Crystal & Space group & Case & measured & Functional & Electron-phonon coupling λ \\
\hline
rock-salt LaO & - & - & electron–phonon coupling constant 0.68 (polycrystal, by McMillan's formula, McMillan equation) & linear response in r2SCAN & 1.12 \\
TaSeBr & C2/m & - & - & linear response in PBEsol & 0.76 \\
Mg$_2$Zr$_4$O & C2/m, monoclinic & - & - & linear response in r2SCAN & 0.56 \\
Sc$_6$Sb$_5$Se & C2/m, monoclinic & - & - & linear response in r2SCAN & 0.14 \\
YMg$_4$Zr$_4$ & I4/mmm, tetragonal & spin-orbit: if heavy & - & linear response in r2SCAN & 0.71 \\
Y2ZrN3 & C2/m & spin-orbit: if heavy & - & linear response in r2SCAN & 0.38 \\
TaV$_2$C & P4/nmm, tetragonal & - & - & linear response in PBEsol & 0.51 \\
Sm$_3$Rh$_3$Al & Cmcm, orthorhombic & - & - & linear response in r2SCAN & 0.40 \\